Calculated properties

compound	symmetry	case	method	remark	average volume per atom [Å^3/atom]	measured
ScAuSi	P21/m	-	r²SCAN	-	17.3	ScAuSi (P-6m2): volume = 17.42 Å³/atom (diffraction)
Y2CoSb	P21/m	-	r²SCAN	-	24.4	-
GaCuMgCa	C2/m, No. 12	-	r²SCAN	-	20.8	-
SnBe2GeSb4	I-4, No. 82	-	r²SCAN	-	26.9	-
ZnHg2SeTe2	Imm2, No. 44	pressure: 3 GPa	PBEsol+D3(BJ)	-	27.7	-
LiScSiO4	Pnma	-	r²SCAN	-	10.7	volume = 10.70 Å³/atom (diffraction)
Pu2ICl3	C2/m, No. 12	-	r²SCAN+U	-	38.9	-
ZnPd2CoSc4	R-3m, No. 166	-	r²SCAN	-	17.3	-
TmPm2Li3Se6	C2/m, No. 12	-	r²SCAN	-	23.9	-
Cr2BaTe4	P2_1/m, No. 11	-	r²SCAN	-	32.8	-
K3RbTl4S4	P3m1	-	r²SCAN	-	32.6	-
UBiSe4	C2/m, No. 12	-	r²SCAN+rVV10	-	30.3	-
MoW5Nb	Fmm2, No. 42	-	r²SCAN	-	16.1	-
Ta3Hf2V3C8	P2/m, No. 10	-	MACE-MPA-0 (machine-learned potential)	-	10.7	-
In3IBr2	I4/mmm	-	r²SCAN+rVV10	-	37.0	-
SrPtBi2	Cmmm	-	PBEsol	-	29.1	-
Cd3Mg2S4Te	R3m, No. 160	-	PBEsol	-	25.8	-
Cu3AsTe4	I-42m	-	r²SCAN	-	26.5	-
Ir3Cr	Pm-3m, No. 221	-	SevenNet-0 (machine-learned potential)	-	14.0	-
Ag3Na2Cl8	C2/m, No. 12	-	r²SCAN+rVV10	-	24.8	-
HgMg3Te4	I-42m, No. 121	-	r²SCAN	-	34.2	-
FeB-type HfSi	-	-	PBE	-	17.2	volume = 16.97 Å³/atom (diffraction)
OsCsF6	R-3, No. 148	-	HSE06	doubtful: two programs disagree under PBEsol	19.7	-
In2O3	Cmc21	-	PET-MAD-S 1.6 (machine-learned potential)	-	19.2	In2O3 (R-3c): volume = 12.61 Å³/atom (diffraction)
Bi4Ba3O12	Pmm2, No. 25	-	r²SCAN	-	16.4	-
Mg2IrGa6	P-3m1	-	r²SCAN	-	17.1	-
Pb2Pd3O5	Cmmm	at 15 GPa	PBEsol	-	12.6	-
CuCsSe	Cmcm, No. 63	-1.2% uniaxial deformation along [100]	LDA	-	33.4	-
PbZnAg2O4	I-4, No. 82	-	SevenNet-0 (machine-learned potential)	-	16.4	-
Pu3Tl5O12	P-62m, No. 189	-	r²SCAN	-	18.4	-
Sr6SbP2Cl3	C2/m	-	r²SCAN+rVV10	-	31.2	-
Tl2Al2OSe3	P3m1, No. 156	-	PBEsol	-	20.1	-